First-principles data

crystal, symmetry, system, theory, remark, result, observed
Ag2VO4, "I-42m, #121", -, r2SCAN+rVV10, -, net spin moment 0.00 μB per atom, -
InPd, "Pm-3m, #221", -, PET-OMat-S (machine-learned potential), -, mean atomic volume 18.1 Å³/atom, -
Ti3AlGe, "Pm-3m, #221", -, DFT-PBEsol, -, crystallographic density D_x 4.079 g cm⁻³; ⟨d_NN⟩ 2.505 Å; lattice parameter a 4.626 Å; Ge-site bond length averaged over the 6 nearest neighbours 2.313 Å, -
Cs2NiBr6, "Fm-3m, #225", -, DFT-PBE, -, net spin moment 0.00 μB per atom, -
dolomite-type BaSn(BO3)2, -, -, DFT-r2SCAN, -, bulk modulus 108 GPa, -
Cs2Hg3Ge2S8, "P-1, #2", -, r2SCAN+rVV10, -, effective hole mass m_h* along the direction of largest mass 5.16 mₑ; splitting between the top two valence bands at the VBM 0.26 eV; minimum energy separation to the next conduction band for states near the CBM 0.41 eV; minimum VB1–VB2 splitting over states near the VBM 0.03 eV, -
PtRh, "P-3m1, #164", -, PET-MAD-S 1.6 (machine-learned potential), -, minimum optical phonon frequency ω_min at the Γ point (imaginary modes negative) 43.45 cm-1, -
wurtzite AlN, P63mc, -1% biaxial strain in the (0001) plane, DFT (LDA), -, CBM effective mass 0.32 mₑ, -
Ba2IrGa, Amm2, -, DFT-r2SCAN, -, crystallographic density D_x 6.89 g cm⁻³; E_compound − E_competing phases 64 meV per atom; cohesion energy 3.91 eV per atom; total density of states (TDOS) at E_F 0.44 per eV per atom, -
AgSr2BiS4, "Cmmm, #65", -, DFT-r2SCAN, -, net spin moment 0.00 μB per atom, -
Sn2Sb2Te5, "P-3m1, #164", start: r²SCAN, GW (G₀W₀@r2SCAN), -, calculated electronic band gap 0.48 eV, -
B1 MgS, -, -, DFT-PBE, -, bulk modulus 74 GPa, bulk modulus 78.9 GPa
2H-ZnS, -, "temperature: 300, bands: hse06, carriers: holes, doping: 19", "AMSET (r2SCAN's bands fitted to HSE06's, with spin-orbit coupling)", -, "hole mobility at 300 K (AMSET) 23 cm²/(V s); μ_h (AMSET, 300 K, second-best axis) 26 cm²/(V s); relative contribution of polar optical phonons to hole scattering in the pure crystal at 300 K 91 %; intrinsic hole–polar-phonon scattering rate at 300 K 64.1 per ps; hole mobility at p = 10¹⁹ cm⁻³ and 300 K (AMSET) 21 cm²/(V s); p-type conductivity at p = 10¹⁹ cm⁻³ and 300 K (AMSET) 33 S/cm", "ZnS (phase not stated): hole mobility 10 cm²/(V s) (300 K, high-purity)"
zinc-blende AlAs, -, at a pressure of 1.5 GPa, DFT-r2SCAN, -, calculated smallest direct gap 2.781 eV, "AlAs (zincblende, F-43m) at ambient pressure: smallest direct gap 3.02 eV (300 K)"
InHfTaO6, P-1, -, DFT-PBE, -, E_f -2.68 eV per atom, -
TiMoC, "R3m, #160", -, DFT-PBEsol, without LO-TO splitting, top zone-centre optical mode 693 cm-1, -
ThBe2C2, "Fddd, #70", -, DFT-PBE, -, crystallographic density D_x 8.56 g cm⁻³; cohesion energy 6.02 eV per atom; total density of states (TDOS) at E_F 0.13 per eV per atom, -
Ga2ScN3, "I-4m2, #119", -, TASK, -, directionally averaged hole effective mass (harmonic mean) 0.752 mₑ, -
KVMoO6, "Cm, #8", -, DFT-PBEsol, -, E_f -2.18 eV per atom, -
rock-salt HfN, "Fm-3m, #225", -, DFT-r2SCAN, -, "mean density of states in a window of roughly ±0.2 eV centred on E_F 0.298 states/eV per atom; avg. Fermi velocity v_F 11.13 10⁵ m/s; direction-averaged Drude plasma frequency 9.350 eV; product of resistivity and electron mean free path, averaged over directions 6.514 10⁻¹⁶ Ω m²", "HfN (Fm-3m): plasma energy 7.3 eV (film, 295 K, Drude-Lorentz fit to published optical spectra)"
Sc2VWC4, "P-6m2, #187", -, DFT-r2SCAN, -, crystallographic density D_x 7.13 g cm⁻³; E_compound − E_competing phases -32 meV per atom; cohesion energy 6.98 eV per atom; total density of states (TDOS) at E_F 0.26 per eV per atom, -
Cd-MOF-74 with Mg substituted at 1 of the six metal sites and H on the linker rings, -, -, the DFT code (rVV10), -, PH3 binding energy 70.9 kJ/mol; CO2 binding energy 44.9 kJ/mol; limiting pore aperture 11 Å, -
Ti3HgC, Pm-3m, -, linear response in PBEsol, -, λ_ep 0.30, -
CdO, "Fm-3m, #225", at a pressure of 6 GPa, DFT-PBEsol, -, mean atomic volume 12.4 Å³/atom, CdO (Fm-3m) at ambient pressure: volume 12.95 Å³/atom (diffraction)
ordered Sn0.5Ge0.5S0.5Se0.5, "R3m, #160", "biaxial ε_∥ = +1.5%, (0001) plane", PET-OMat-S (machine-learned potential), -, energy relative to the unstrained structure 2.004 meV per atom; half-trace of the in-plane stress tensor (compression negative) 0.912 GPa, -
Mg3Ag4Sn5, P-43m, -, DFT-PBE, -, mean atomic volume 24.1 Å³/atom, -
TlTiTe2, "R3m, #160", -, r2SCAN+rVV10, the magnetic order is undecided, highest magnetic moment on any atom 0.83 μB; magnetization 0.10 T; magnitude of the spin polarization at the Fermi level 37 %; min(E_non-FM) − E_FM 1.8 meV per magnetic atom, -
SnSSe, P21/m, "sheet, 2 layers", PET-OMAD-S+D3(BJ) (machine-learned potential), -, cleavage energy 0.55 J m-2, -
cubic ZrC, -, "biaxial ε_∥ = +0.75%, (001) plane", DFT-r2SCAN, -, ab-plane electron-phonon resistivity at 300 K 19.42 micro-ohm cm; ρ_ph(300 K) along c 18.67 micro-ohm cm; electron-phonon coupling strength λ 0.201; 300 K electron mean free path 19.89 nm, unstrained ZrC (Fm-3m): resistivity 42 μΩ cm (298 K)
TlGaSeTe, "R3m, #160", "Te-site Bi (Bi_Te), 1 out of 7", rev-vdW-DF2, -, calculated HOMO-LUMO energy gap ΔE_HL 0.000 eV, -
AgPtO3, "Cc, #9", -, DFT-r2SCAN, -, net spin moment 0.20 μB per atom, -
CdTe2, "P-421m, #113", -, r2SCAN+rVV10, -, E_f -0.28 eV per atom, -